Simulation summary

* Zr<sub>3</sub>PdAl<sub>3</sub>Si<sub>2</sub> (space group P-62m): PET-OMat-S (machine-learned potential) (remark: without LO-TO splitting) highest phonon wavenumber at q = 0 (without LO–TO splitting) 347 1/cm
* Cs<sub>2</sub>Hg<sub>3</sub>Ge<sub>2</sub>S<sub>8</sub> (space group P-1): r2SCAN+rVV10 and r2SCAN frequency of the strongest IR mode 384 1/cm, IR intensity of the most intense mode 513 km/mol, total infrared intensity 3348 km/mol, frequency of the highest polar LO mode 407 1/cm
* SrCo<sub>2</sub>Ga (space group P6<sub>3</sub>/mmc): r²SCAN Sr 4d partial density of states at the Fermi level per eV per Sr atom 0.13, Co 3d partial density of states at the Fermi level per eV per Co atom 0.37, Ga 4s partial density of states at the Fermi level per eV per Ga atom 0.023, Ga 4p partial density of states at the Fermi level per eV per Ga atom 0.36
* GdOs2Si2 (space group I4/mmm), (100) surface, 4.1 Å film: PBEsol+SOC theoretical bandgap energy 0.0 eV
* europium(II) molybdate (space group I4<sub>1</sub>/a): r²SCAN shear elastic modulus 39 GPa, modulus of elasticity in tension 101 GPa
* GdSi on Ga2AsSb(001): r2SCAN with HSE06 band edges (remark: this method failed a lab check: a barrier's change between two contacts on one III–V crystal; this method failed a lab check: a barrier's change between two nitrides or other such compounds on Si or Ge; 4f levels left out) n-SBH 0.06 eV, p-SBH 0.35 eV
* BiRhBr<sub>6</sub> (space group C2), 2D slab, 3-layer-thick film: HISS VBM depth below vacuum 7.5 eV
* Cs<sub>2</sub>Rb<sub>2</sub>HgSb<sub>2</sub> (space group R-3m), (0001) in-plane biaxial strain of -2%: GGA-PBEsol V/N 49 Å³/atom
* NiZn<sub>7</sub> (space group Fm-3m), (111) in-plane biaxial strain of -3.6%: r²SCAN mean density of states in a window of roughly ±0.2 eV centred on E<sub>F</sub> 0.273 states/eV per atom, E<sub>strain</sub> 26.91 meV atom⁻¹, average in-plane stress (tensile positive) -8.508 GPa
* neptunyl(VI) fluoride (space group R-3m), (0001) surface, O-terminated, with NpF<sub>2</sub> beneath: r2SCAN+rVV10 E<sub>cleav</sub> 13.1 meV/Å², mean of the two principal surface stresses (tension positive) 0.1 N/m
* Mg<sub>3</sub>Y<sub>3</sub>IrZn<sub>2</sub> (space group P-62m), (10-10) surface, 12.3-Å-thick slab: GGA-PBEsol specific surface energy 1.2 J/m2
* TbRh2Si2 (space group I4/mmm), (101) surface, ending in Rh over Si and, on the other side, ending in Tb over Rh: r²SCAN γ<sub>avg</sub> 2.09 J/m2, tensile surface stress averaged over both faces and all in-plane directions 1.0 N/m
* NiNbO<sub>4</sub> (space group I4<sub>1</sub>md): r2SCAN+U and HSE06 maximum thickness-shear electromechanical coupling coefficient k² 0.7 %, largest effective transverse piezoelectric coefficient of a clamped film 0.49 C/m2, highest figure of merit for piezoelectric energy harvesting 0.86 GPa
* Rb<sub>2</sub>TaPo<sub>3</sub>O<sub>12</sub> (space group R-3m): r²SCAN plasma frequency 1.61 eV, RMS Fermi velocity 3.15 ×10⁵ m/s, electrical resistivity times electron MFP 61.8 ×10⁻¹⁶ Ω m², lowest free-carrier plasma energy 1.54 eV, max. plasma freq. 1.75 eV, resistivity × MFP along the best axis 46.6 ×10⁻¹⁶ Ω m²
* CdSn0.75Si0.25As2 (space group I-42d), random alloy: r2SCAN+rVV10 E<sub>mix</sub> 7.5 meV atom⁻¹, regular solution parameter Ω 0.161 eV per shared site, crystallographic density D<sub>x</sub> 5.54 g/cm3, excess volume relative to Vegard's law -0.1 %
* CuMgRhO<sub>4</sub> (space group Imma): r2SCAN+U principal EFG component V<sub>zz</sub> at the Cu site -14.5 ×10²¹ V/m², Cu-site field-gradient asymmetry parameter 0.11, Cu NQCC (absolute value) 77.0 MHz, Cu NQR frequency ν<sub>NQR</sub> (highest line) 38.6 MHz, principal EFG component V<sub>zz</sub> at the Mg site 0.23 ×10²¹ V/m², Mg-site field-gradient asymmetry parameter 0.09
* Nb<sub>6</sub>VMo<sub>5</sub> (space group Immm): r²SCAN single-crystal elastic constant C11 294 GPa, single-crystal elastic constant C12 133 GPa, single-crystal elastic constant C13 190 GPa, single-crystal elastic constant C22 364 GPa, single-crystal elastic constant C23 128 GPa, single-crystal elastic constant C33 296 GPa
* cubic BAs (space group F-43m), +1% uniaxial strain along [001]: r²SCAN lowest zone-centre optic mode frequency (negative when imaginary) 694.1 1/cm, direction-averaged lattice contribution to the thermal conductivity at room temperature 1366 W/m-K, κ<sub>L</sub> (⊥ c, 300 K) 1365 W/m-K, c-axis κ<sub>lat</sub> at room temperature 1368 W/m-K, average lattice thermal conductivity of the isotopically pure crystal at room temperature 1600 W/m-K [lab value: unstrained BAs (F-43m): thermal conductivity = 1200 W/(m K) (300 K); unstrained BAs (zincblende, F-43m): thermal conductivity = 1180 W/(m K) (single crystal, 298 K, isotopically pure 11B, highest of many spots, time-domain thermoreflectance)]
* Ba<sub>3</sub>Al<sub>2</sub>F<sub>12</sub> (space group Pnnm): r²SCAN E_above_hull 0.0 meV atom⁻¹, cohesive energy E<sub>c</sub> 5.51 eV atom⁻¹, crystallographic density D<sub>x</sub> 4.83 g/cm3
* amorphous In<sub>2</sub>O<sub>3</sub>–ZnO–WO<sub>3</sub> (37.9 mol% In<sub>2</sub>O<sub>3</sub>, 35.9 mol% ZnO, 26.2 mol% WO<sub>3</sub>): r2SCAN+rVV10 (remark: a learned potential made the glass; this method failed its lab check; its conductivities tend to be low) Allen–Feldman (AF) thermal conductivity at room temperature 0.692 W/m-K, thermal diffusivity D at room temperature 0.283 mm²/s
* AgCoF<sub>5</sub> (space group C2/m): r2SCAN+U distance between the nearest cobalt and fluorine atoms 1.84 Å, distance between the nearest silver and fluorine atoms 2.09 Å
* GdZnGaGe<sub>2</sub> (space group P3m1), (0001) surface: r²SCAN specific surface energy 0.7 J/m2
* Nb9AuIn (space group I4mm): r²SCAN theoretical bandgap energy 0.0 eV
* WMoC<sub>2</sub> (space group Imm2): r²SCAN reflectance dip wavelength 520 nm, minimum reflectance of the dip 47 %
* CsLiCeSe<sub>3</sub> (space group P2<sub>1</sub>/m): r2SCAN+rVV10 principal EFG component V<sub>zz</sub> at the Cs site -5.00 ×10²¹ V/m², Cs-site field-gradient asymmetry parameter 0.73, Cs NQCC (absolute value) 0.415 MHz, Cs NQR frequency ν<sub>NQR</sub> (highest line) 0.084 MHz, principal EFG component V<sub>zz</sub> at the Li site -0.041 ×10²¹ V/m², Li-site field-gradient asymmetry parameter 0.99
* 1:2 ordered perovskite barium magnesium niobate: r²SCAN single-crystal elastic constant C11 267 GPa, single-crystal elastic constant C12 83.7 GPa, single-crystal elastic constant C13 74.3 GPa, single-crystal elastic constant C33 280 GPa, single-crystal elastic constant C44 79.6 GPa, single-crystal elastic constant C14 12.7 GPa
* Ta<sub>4</sub>N<sub>5</sub> (space group I4/m): r2SCAN+rVV10 V/N 11 Å³/atom
* monolayer BiOCl/Rh(111): r2SCAN+rVV10 with HSE06 band edges (remark: this method failed a lab check: a barrier's change between two contacts, against spectra) p-SBH 3.631 eV
* tetragonal InGaP<sub>2</sub>(100) [zincblende (110)]/orthorhombic SrSnO<sub>3</sub>(001): r2SCAN+rVV10 work per unit area to separate the interface into two free surfaces 1.60 J/m2, shortest distance across the interface 1.61 Å, interface dipole 0.42 eV
* ScIn(BO3)2 (space group R-3): r²SCAN linear strain along a (%) per 1% increase in volume 0.21, Δc/c<sub>0</sub> in percent at a ΔV/V<sub>0</sub> of 1% 0.58
* HfZr3O8 (space group P1), Sb on Hf's site: the study of a defect in HSE06 (on r2SCAN's structures) depth of the defect donor level from the conduction band edge (HSE06 hybrid functional) 2.34 eV, defect acceptor charge transition level (CTL) relative to E<sub>V</sub> from the HSE06 hybrid functional 3.20 eV, distance of the deepest charge transition level from the closer band edge, calculated with HSE06 2.34 eV
* SrCaSb<sub>4</sub> (space group Pm): r2SCAN+rVV10 absorptive part of the interband relative permittivity at 3 eV 15, absorptive part of the interband relative permittivity at 5 eV 7.3